Calculated properties

formula & space group & system & theory & remark & result & experiment \\
\hline
ZrNb$_3$ & Fm$\bar{3}$m, cubic & - & r²SCAN & - & ρ 8.07 g/cm³; atomisation energy per atom 6.15 eV/atom; DOS at E$_F$ 1.74 per eV per atom & - \\
Cs2NaScH6 & Fm-3m & - & r²SCAN & - & volume 18.3 Å³/atom & - \\
Rb$_6$AuBiTe & Imm2, orthorhombic & - & r2SCAN+rVV10 & - & volume 50.9 Å³/atom & - \\
NaTaN$_2$ & R$\bar{3}$m, rhombohedral & - & PBE & - & magnetization M 0.00 Bohr magnetons per atom & - \\
(H3O)GeCl3 & R3 & - & HSE06 & - & computed E$_g$ (direct) 4.18 eV & - \\
RbAlO$_2$ & Pna2$_1$, orthorhombic & - & SevenNet-l3i5+D3(BJ) (machine-learned potential) & doubtful & volume 15.6 Å³/atom & RbAlO2 (Fd-3m): volume = 15.47 Å³/atom (diffraction) \\
ZnAl2Se4 & Fd-3m & - & r²SCAN & - & electronic dielectric constant 7.05; min. optical phonon freq. (Γ point) 92 cm⁻¹; highest Γ-point phonon frequency including LO–TO splitting 386 cm⁻¹; Pekar factor 1/ε$_∞$ − 1/ε_0 0.0582 & - \\
Th$_2$Pd$_3$Ge$_4$ & Amm2, orthorhombic & - & r²SCAN & - & magnetization M 0.00 Bohr magnetons per atom & - \\
Li2Ba4Cd3P6 & Cmcm & - & r2SCAN+rVV10 & - & magnetization M 0.00 Bohr magnetons per atom & - \\
Pb$_3$Se$_2$Te & Immm, orthorhombic & - & LDA & - & directionally averaged hole effective mass (harmonic mean) 0.120 mₑ & - \\
Nd2Ti2O5S2 & I4/mmm & - & HSE06 & - & E$_{form}$ -3.05 eV/atom & - \\
cubic CdS & F$\bar{4}$3m, cubic & +2.25% isotropic strain within the (110) plane & MACE-MPA-0 (machine-learned potential) & - & volume 26.9 Å³/atom & unstrained CdS (F-43m): volume = 24.81 Å³/atom (diffraction) \\